Computed values

At the r2SCAN with HSE06 band edges level, interstitial O in Sr2Ge3O8 (C2/m) shows a ZPL position for hole capture by a center of charge -2 of 2.71 eV, a structural relaxation energy after a defect of charge -2 captures a hole of 1.20 eV and a PL band maximum ħω_max for radiative capture of a VBM hole in charge state -2 of 1.51 eV.
At the HSEsol level, rock-salt zirconium nitride (Fm-3m) shows a c33 of 615 GPa, a c44 of 135 GPa and a c66 of 135 GPa. Experiment gives it a C44 of 138 GPa (rock salt).
At the r2SCAN meta-GGA level, Ba2RhO5 (Pnma) shows a mh* (∥ b) of 6.0 m_0, a hole effective mass along a of 12 m_0 and a hole effective mass along c of 13 m_0.
According to r2SCAN meta-GGA, Pd2OF2 (I41/amd) has a high-frequency dielectric constant ε∞ of 4.98, a phonon contribution to the static permittivity of 1.24, a refractive index (RI) of 2.23, a n_max − n_min of 0.344, a sub-bandgap reflectance of 0.145 and an electronic dipole polarizability of 12.8 Å³ per formula unit.
According to DFT (PBEsol), Nb2RuCo3 (R-3m) has a volume per atom of 12.9 Å³ per atom.
At the DFT (PBEsol) level, a thin (100)-oriented layer of Ba3Al2GeSi (about 11 Å thick (on the ordered crystal's own axes), with Zn for the outermost Al) shows a WF of 2.73 eV.
At the r2SCAN meta-GGA level, TiAuSn (P63mc) shows a logarithmic derivative of the magnetic moment with respect to volume of 1.46 and a bulk modulus under hydrostatic loading of 72.4 GPa.
According to r2SCAN meta-GGA, La2AgAl3 (Cm) has a N(EF) of 0.34 per eV per atom.
At the r2SCAN meta-GGA level, BiB3O6 (bismuth triborate) (Pca21) shows a volume per atom of 8.8 Å³ per atom. Experiment gives BiB3O6 (C2) a volume of 11.13 Å³/atom (diffraction).
At the r2SCAN meta-GGA level, SrCoN (I4/mmm) shows a volume per atom of 18.1 Å³ per atom.
At the r2SCAN+rVV10 level, Cs2Ge3I8 (C2/m) shows a mean Bader atomic volume of cesium of 40.2 Å^3, a mean Bader atomic volume of germanium of 19.6 Å^3 and a mean Bader atomic volume of iodine of 49.6 Å^3.
According to r2SCAN meta-GGA, Ba3Pd2Zn9 (Immm) has a R(450 nm) of 58 %, a R(550 nm) of 63 %, a R(633 nm) of 66 % and a R(650 nm) of 66 %.
At the r2SCAN+rVV10 level, Ca6P3N (R-3) shows a conduction-band effective mass of 0.32 m_0.
At the HSE06 hybrid DFT level, TiO2 (titanium dioxide) (Pbcn) shows a volume per atom of 10.2 Å³ per atom. Experimentally, TiO2 (P42/mnm) has a volume of 10.41 Å³/atom (diffraction).
At the r2SCAN meta-GGA level, matlockite-type praseodymium oxychloride (at 600 K) shows an a-axis κph within one 100 nm crystallite of 3.3 W/mK, a lattice thermal conductivity along the b axis within a single 100 nm grain of 3.3 W/mK and an intragranular κ_lat along the c axis (grain size 100 nm) of 0.92 W/mK.
According to r2SCAN meta-GGA, high-temperature barium germanate has a largest linear electro-optic coefficient of 0.98 pm/V, a maximum electro-optic figure of merit n³r of 5.28 pm/V and a max. EO figure of merit n³r/εr (εr parallel to the field) of 0.45 pm/V.
At the DFT (PBEsol) level, RuAl2 (Fddd) shows a frequency of the lowest Γ-point optical mode (negative values denote imaginary frequencies) of 133.1 cm⁻¹.
According to r2SCAN meta-GGA, Ti20Ge9Sb3 (Pm) has an E_f of -0.68 eV atom⁻¹.
At the HSE06 hybrid DFT level, AlTi2O5 (C2/m) shows a D_calc of 3.89 g/cc and an E_compound − E_competing phases of 41 meV atom⁻¹.
At the r2SCAN meta-GGA level, BaLaO (P4/nmm) shows a volume per atom of 39.2 Å³ per atom.
According to r2SCAN meta-GGA, a neutral Co-site vacancy in antiperovskite Co3ZnC (Co-rich) has a defect formation energy without geometry optimisation of 1.23 eV and a total magnetic moment change ΔM of 2.1 Bohr magnetons.
At the r2SCAN+rVV10 level, FrAmCl3 (I4/mcm) shows an Am-projected spin moment magnitude from a calculation with spin-orbit coupling of 6.33 Bohr magnetons and a total spin magnetic moment with spin-orbit coupling of 6.86 μB per formula unit.
According to r2SCAN meta-GGA, Sc2TiZnC (P4/mmm) has a scandium 3d density of states at the Fermi energy per eV per scandium atom of 0.54, a titanium 3d density of states at the Fermi energy per eV per titanium atom of 0.71, a zinc 3d density of states at the Fermi energy per eV per zinc atom of 0.013 and a carbon 2p density of states at the Fermi energy per eV per carbon atom of 0.052.
At the r2SCAN meta-GGA level, MoFeGa (P-62m) shows a main component Vzz of the EFG tensor at Mo of -8.36 ×10²¹ V/m², an asymmetry parameter of the electric field gradient at Mo of 0.75, a modulus of the molybdenum nuclear quadrupole coupling e²Qq/h of 4.45 MHz, a max. NQR freq. (Mo) of 1.23 MHz, a main component Vzz of the EFG tensor at Ga of 7.43 ×10²¹ V/m² and an asymmetry parameter of the electric field gradient at Ga of 0.23.